Computed values

* BaThBr6 [Pmma], holes: r2SCAN with spin–orbit coupling Seebeck coefficient (1e+18 cm⁻³ doping, 900 K) 769 μV K⁻¹, Seebeck coefficient (1e+19 cm⁻³ doping, 900 K) 571 μV K⁻¹, Seebeck coefficient (1e+20 cm⁻³ doping, 900 K) 374 μV K⁻¹, Seebeck coefficient (1e+21 cm⁻³ doping, 900 K) 183 μV K⁻¹
* monoclinic C5H5ClIN [P2_1/m]: HSE06+D3(BJ) computed minimum direct band gap 3.105 eV
* chalconatronite (Na2Cu(CO3)2·3H2O): r2SCAN+rVV10 magnetisation μ0M 0.060 T
* orthorhombic MgNiP [Pnma]: DFT-r2SCAN Vzz(Mg) -0.41 ×10²¹ V/m², EFG asymmetry (Mg) 0.40, magnitude of the Mg quadrupole coupling constant 1.99 MHz, highest zero-field quadrupole resonance frequency of the Mg nuclei 0.579 MHz, Vzz(Ni) 3.25 ×10²¹ V/m², EFG asymmetry (Ni) 0.21
* ErAgW2O8 [C2/m]: DFT-r2SCAN Vzz(Ag) -7.96 ×10²¹ V/m², EFG asymmetry (Ag) 0.41
* LuCuOS [P4/nmm]: DFT-r2SCAN mean Bader atomic volume of lutetium 12.6 Å³, mean Bader atomic volume of copper 12.1 Å³, mean Bader atomic volume of oxygen 11.6 Å³, mean Bader atomic volume of sulfur 22.0 Å³
* RuO4 [P-43n]: r2SCAN+rVV10 bulk modulus K 17 GPa
* Cd3ZnS4 [P-43m], interstitial S, in the growth that favours it most: r2SCAN with HSE06 band edges defect formation energy at mid-gap 1.57 eV
* tetragonal Nb5Ga3 [I4/mcm]: DFT-r2SCAN shear modulus 84.4 GPa, Young's modulus 218 GPa, Poisson ratio (ν) 0.29, ρ_calc 8.32 g/cm³, K 176 GPa, universal elastic anisotropy (AU) 0.59
* orthorhombic RbAuS [Cmcm]: DFT-HSE06 ε∞ 4.14, index of refraction 2.04, Δn 0.450, sub-bandgap reflectance 0.116, αel 10.6 Å³ per formula unit
* cubic TaNi3 [Pm-3m]: PET-OMat-S (machine-learned potential) V/N 12 Å3/atom [measured: TaNi3 (Pmmn): volume = 12.22 Å³/atom (diffraction)]
* RbLi2SbS4 [I-42m]: r2SCAN+rVV10 energy offset between the first and second valence bands 0.00 eV
* Rh6Sn3B2Bi2 [P-62m]: DFT-r2SCAN formation energy -0.4 eV/atom
* rhombohedral NaTlCl2 [R-3m]: r2SCAN+rVV10 E_above_hull 34 meV/atom, cohesive energy (E_coh) 3.17 eV/atom, ρ_calc 4.69 g/cm³, spin-orbit-corrected formation energy per atom -1.603 eV/atom
* orthorhombic Pd2PtGe2 [Cmc2_1]: DFT-r2SCAN plasma energy ħω_p 4.11 eV, square root of the mean-square Fermi velocity 5.91 ×10⁵ m/s, ρλ 18.3 ×10⁻¹⁶ Ω m², ħω_p,min 2.84 eV, ωp,max 4.86 eV, product of bulk resistivity and mean free path (ρ0λ) along the optimal axis 13.3 ×10⁻¹⁶ Ω m²
* Cu2ZnZrSe4 [I-42m]: DFT-r2SCAN unit cell dimension a 5.741 angstrom, lattice parameter c 11.21 angstrom, ρ_calc 5.392 g/cm³, average nearest-neighbour interatomic distance 2.446 angstrom, shortest center-to-vertex distance in the Zr coordination polyhedron 2.560 angstrom, d_max from Zr to its first coordination shell 2.560 angstrom
* tetragonal ScHf2Fe3 [P4/mmm]: DFT-r2SCAN shear modulus 92.6 GPa, Young's modulus 233 GPa, Poisson ratio (ν) 0.26, ρ_calc 10.4 g/cm³, K 163 GPa, universal elastic anisotropy (AU) 0.34
* tetragonal AgCd2GaO4 [I-42m]: HSE06 with spin–orbit coupling S_undoped(600 K) -731 μV K⁻¹, S_undoped(900 K) -486 μV K⁻¹
* CdSn0.1Si0.9As2 [I-42d], random mixed crystal: r2SCAN+rVV10 formation energy -0.2 eV/atom
* triclinic SrWN3 [P1], holes: HSE06 with spin–orbit coupling Seebeck coefficient (1e+18 cm⁻³ doping, 600 K) 743 μV K⁻¹, Seebeck coefficient (1e+19 cm⁻³ doping, 600 K) 545 μV K⁻¹, Seebeck coefficient (1e+20 cm⁻³ doping, 600 K) 347 μV K⁻¹, Seebeck coefficient (1e+21 cm⁻³ doping, 600 K) 152 μV K⁻¹
* LiPrO2 [P21/c], (001) surface, ending in O over LiPrO, from the bulk band edges: DFT-HSE06 (remark: 4f levels left out) E_vac − E_CBM 1.4 eV
* CdZn3O4 [P3m1], electrons: r2SCAN with spin–orbit coupling (remark: The undoped crystal's own electrons and holes change the coefficient by 10 μV/K or more up to 10¹⁸ per cm³ at 900 K, and the second set's often at heavier doping and lower temperature too. Those values hang on the gap, and on giving electrons and holes the same relaxation time. r2SCAN usually makes a gap too narrow. HSE06 gives these bands a gap of 1.70 eV) Seebeck coefficient (1e+18 cm⁻³ doping, 600 K) -346 μV K⁻¹, Seebeck coefficient (1e+19 cm⁻³ doping, 600 K) -170 μV K⁻¹, Seebeck coefficient (1e+20 cm⁻³ doping, 600 K) -59 μV K⁻¹
* orthorhombic Zr3Zn5 [Cmmm]: DFT-r2SCAN V/N 17 Å3/atom
* Cr2SnGe [P21/m]: DFT-r2SCAN net magnetic moment μ 0.0 μB/atom
* Mg3Hg2O5 [C2/m]: vdW-DF3-opt2 DOS near EF (about ±0.2 eV) 0.128 states/eV per atom
* orthorhombic TiCu2 [Cmcm]: DFT-r2SCAN ρ × λ (worst axis) 49.1 ×10⁻¹⁶ Ω m²
* hexagonal yttrium manganite [P6_3cm]: r2SCAN+U average on-site force constant of Y 248 N/m, average on-site force constant of Mn 272 N/m, average on-site force constant of O 190 N/m
* Pt3Sn [Fm-3m]: DFT (LDA) formation energy -0.2 eV/atom [measured: Pt3Sn (phase not stated): formation enthalpy = -200 kJ/mol, or -0.52 eV/atom]
* orthorhombic Sr2Sn [Pnma]: DFT-r2SCAN wavenumber shift per unit pressure of the highest-lying mode 6.5 cm-1/GPa, mode Grüneisen parameter of the highest-frequency phonon 1.20, lowest Grüneisen parameter among modes from 50 cm-1 upward 0.3, B 26 GPa
* monoclinic Ge2TeS [P2_1/m], negative charge carriers (e⁻): r2SCAN with spin–orbit coupling (remark: The undoped crystal's own electrons and holes change the coefficient by 10 μV/K or more up to 10¹⁸ per cm³ at 600 K and up to 10¹⁹ at 900 K, and the second set's often at heavier doping and lower temperature too. Those values, of which some even have their sign reversed, hang on the gap, and on giving electrons and holes the same relaxation time. r2SCAN usually makes a gap too narrow. HSE06 gives these bands a gap of 0.83 eV) (S²σ/τ)_max at T = 300 K subject to abs(S) ≥ 100 μV/K 7.1 ×10¹⁰ W/(m K² s)
* K5Fe7O13 [F23]: r2SCAN+U net magnetic moment μ 0.2 μB/atom
* orthorhombic HoRhSi [Pnma]: DFT-r2SCAN unscreened free-carrier plasma energy ħω_p 3.03 eV, unscreened plasma energy (minimum over polarisation directions) 2.57 eV, energy of the lowest plasmon mode 16.85 eV, solar-weighted absorptance of an optically thick sample 50 %, visible light transmittance of a 10 nm film 28 %, spectral width of the hyperbolic regime 0.00 eV